With r2SCAN with spin–orbit coupling, we obtain for 2H-tungsten(IV) selenide (P6_3/mmc, hexagonal) (remark: The undoped crystal's own electrons and holes change the coefficient by 10 μV/K or more up to 10¹⁸ per cm³ at 900 K, and the second set's often at heavier doping and lower temperature too. Those values hang on the gap, and on giving electrons and holes the same relaxation time. r2SCAN usually makes a gap too narrow. HSE06 gives these bands a gap of 1.40 eV) a thermoelectric power of the undoped crystal at 600 K of -181 μV K⁻¹ and a thermoelectric power of the undoped crystal at 900 K of -106 μV K⁻¹.
With r2SCAN, we obtain for Ca2AuN (Cmcm, orthorhombic) a bulk modulus of 65 GPa.
Calculations on In5P4Sb (Imm2) (-3.6% biaxial strain in the (100) plane, other dimensions held) with optB86b-vdW yield a calculated band gap of 0.33 eV.
With band alignment in G0W0 (on r2SCAN's bands), we obtain for a (01-12)-oriented Cs2AgAl3F12 surface (R-3m, rhombohedral) (remark: from the mean of two faces 0.6 eV apart; about 0.3 eV less on a face of like energy; a learned potential puts a cut that couldn't be used 0.06 J/m² lower) a G0W0 ionization potential of the most stable surface of 9.01 eV and a surface EA (G0W0) of 1.04 eV.
Calculations on PdSnSe2 (Pbcm) with r2SCAN yield a bulk modulus of 55 GPa.
With r2SCAN, we obtain for SrNb2Ir2 (I4/mmm) a formation energy per atom of -0.49 eV/atom.
With r2SCAN, we obtain for Zn3CrN4 (Pmn2_1, orthorhombic) a mean Bader effective charge QB of Zn of 1.17 e, a mean Bader effective charge QB of Cr of 1.86 e and a mean Bader effective charge QB of N of -1.35 e.
Calculations on SrCaAu2As2 (P-62m, hexagonal) with r2SCAN+rVV10 yield a net magnetic moment μ of 0.00 μB/atom.
Calculations on TaRu3 (P-6m2) with r2SCAN yield a stiffness coefficient c11 of 422 GPa, a stiffness coefficient c12 of 251 GPa, a stiffness coefficient c13 of 168 GPa, a stiffness coefficient c33 of 536 GPa and a stiffness coefficient c44 of 22.2 GPa.
With HSE06 with spin–orbit coupling, we obtain for holes in La4As2O4S5 (P1) a peak relaxation-time-normalized power factor at 300 K of 7.4 ×10¹⁰ W/(m K² s), a peak relaxation-time-normalized power factor at 600 K of 11 ×10¹⁰ W/(m K² s) and a peak relaxation-time-normalized power factor at 900 K of 13 ×10¹⁰ W/(m K² s).
With r2SCAN+rVV10, we obtain for La3MgN (Cmmm, orthorhombic) an average volume of lanthanum atoms by Bader partitioning of 29.4 Å^3, an average volume of magnesium atoms by Bader partitioning of 34.5 Å^3 and an average volume of nitrogen atoms by Bader partitioning of 15.1 Å^3.
With r2SCAN, we obtain for YMn2Ga4 (I4/mmm, tetragonal) a net magnetic moment μ of 0.00 μB/atom.
Calculations on MnGeF6 (R-3, rhombohedral) with r2SCAN+U yield a 3d orbital population per Mn atom (occupied states) of 5.1, a VBM-referenced center of mass of the occupied Mn 3d partial DOS of -1.40 eV, a 4s orbital population per Ge atom (occupied states) of 0.5, a VBM-referenced center of mass of the occupied Ge 4s partial DOS of -9.17 eV, a 4p orbital population per Ge atom (occupied states) of 0.7 and a VBM-referenced center of mass of the occupied Ge 4p partial DOS of -6.35 eV.
Calculations on Sn2BiTe (I4_1/amd, tetragonal) with r2SCAN+rVV10 yield an occupied Bi 6p band centre relative to EF of -2.78 eV, a 5s orbital population per Te atom (occupied states) of 1.8, an occupied Te 5s band centre relative to EF of -11.56 eV, a 5p orbital population per Te atom (occupied states) of 4.2 and an occupied Te 5p band centre relative to EF of -3.13 eV.
Calculations on LiGdSeS (R3m, rhombohedral) with HSE06 yield a calculated lowest direct bandgap of 2.64 eV.
With LDA, we obtain for Ni2Ge (P63/mmc) (-2% biaxial strain in the (0001) plane) a lowest zone-center optical phonon frequency (negative if imaginary) of 93.06 cm^-1.
When MgWO4 (wolframite, monoclinic, P2/c) is measured, the band gap is 4.06 eV. Calculations on magnesium wolframate (Cmcm, orthorhombic) with HSE06 yield a calculated lowest direct bandgap of 6.217 eV.
When TmTe (Fm-3m) is measured, the volume is 27.67 Å³/atom (diffraction). With PBEsol, we obtain for rock-salt TmTe (Fm-3m) (4f electrons in the valence) an average volume per atom of 29.1 Å³/atom.
Calculations on Cs2Au2Se3 (C2/c, monoclinic) with HSE06 yield a high-frequency dielectric constant of 5.04, an index of refraction of 2.25, a Δn of 0.322, a below-bandgap Fresnel reflectance of 0.147 and an αe of 31.7 Å³ per formula unit.
With r2SCAN+rVV10, we obtain for amorphous Ge20Si28Sb18Se34 (at.%) (remark: a learned potential made the glass) a mass per unit volume of 4.345 g/cm^3, a Young's modulus (Y) of 37.613 GPa, a mean coordination number (MCN) of 3.160, an average distance between bonded atoms of 2.477 angstrom and a ΔE_form of -0.070 eV/atom.
Calculations on BaTiAs2 (Cmcm, orthorhombic) with HSE06 yield a calculated band gap of 0.00 eV.
With r2SCAN with HSE06 band edges, we obtain for Ni incorporated on the Mg sublattice in hexagonal perovskite Ba3MgSb2O9 a (2+/+) charge transition level above the VBM of 0.58 eV, a (2+/+) charge transition level below the CBM of 4.24 eV, a (+/0) charge transition level above the VBM of 0.84 eV and a donor ionization energy (+/0) of 3.97 eV.
With Boltzmann equation in r2SCAN+rVV10, we obtain for Na2ZnSiTe4 (I-42m, tetragonal) a proportion of κL due to wave-like phonon tunnelling at 300 K (Boltzmann equation, r2SCAN) of 18.66 %, a ratio of largest to smallest principal lattice thermal conductivity at 300 K from the phonon Boltzmann equation at the r²SCAN level of 2.73, a lattice thermal conductivity along the least conductive direction at 300 K (BTE, r2SCAN) of 0.45 W/(m K), an average phonon broadening relative to mode frequency at 300 K from the BTE with the r2SCAN functional of 7.44 % and a directionally averaged lattice thermal conductivity κL at 300 K from the r2SCAN phonon BTE of 0.70 W/(m K).
Calculations on thortveitite-type cadmium pyrovanadate with SCAN yield a net magnetic moment μ of 0.00 μB/atom.
Calculations on Cd5SeS4 (R3m, rhombohedral) with r2SCAN and r2SCAN+rVV10 (remark: signs depend on the cell's orientation) yield a purely electronic Pockels coefficient r33 of -2.65 pm/V, a purely electronic Pockels coefficient r22 of 1.77 pm/V, a purely electronic Pockels coefficient r13 of 1.10 pm/V and a purely electronic Pockels coefficient r51 of 1.10 pm/V.
Calculations on amorphous (HfO2)0.644(Al2O3)0.13(MgO)0.226 with r2SCAN+rVV10 (remark: a learned potential made the glass) yield a volumetric mass density of 7.31 g/cm^3.
With r2SCAN+U, we obtain for ZnFe2(SeO4)4 (P-1) an average volume per atom of 16.4 Å³/atom.
Calculations on Mn3O2(BO3) (P2/m, monoclinic) with r2SCAN+U yield a Pugh's ratio B/G of 3.19, a longitudinal acoustic velocity of 7.13 km s⁻¹, a shear-wave speed cs of 3.35 km s⁻¹, an average elastic wave velocity vm of 3.78 km s⁻¹, a Debye characteristic temperature of 516 K and a κL,min of 1.6 W/(m K).
Calculations on Cr2ReO6 (P42/mnm) (at 600 K) with r2SCAN+U yield a lattice contribution to the thermal conductivity of 16 W/(m K), a lattice thermal conductivity κl in the absence of isotopic disorder of 16 W/(m K), a lattice thermal conductivity κL for 100 nm grains of 9.1 W/(m K), a thermal diffusivity α (lattice only) of 4.4 mm²/s, a heat capacity at constant volume (Cv) of 3.66 MJ/(m³ K) and a heat-capacity-weighted phonon–phonon linewidth in per cent of frequency of 1.5.
With r2SCAN, we obtain for Ca2Mg3Au2In (Cm, monoclinic) a Mg–Au nearest-neighbor distance of 2.76 angstrom, an Au–In nearest-neighbor distance of 2.90 angstrom and a Ca–Au nearest-neighbor distance of 3.02 angstrom.
With r2SCAN, we obtain for La2Cu3AgAs4 (P-4m2, tetragonal) a plasma frequency of 3.80 eV, an rms electron group velocity at EF of 8.68 ×10⁵ m/s, a resistivity–mean free path product (ρλ) of 32.2 ×10⁻¹⁶ Ω m², a plasma frequency along the direction where it is lowest of 0.78 eV, a maximum plasma energy ħω_p of 4.62 eV and a product of bulk resistivity and mean free path (ρ0λ) along the optimal axis of 22.0 ×10⁻¹⁶ Ω m².
Calculations on a 2D sheet of ScGeSe3 (Cmc2_1, orthorhombic) (layer number N = 1) with r2SCAN+rVV10 yield a cleavage energy of 0.28 J m⁻².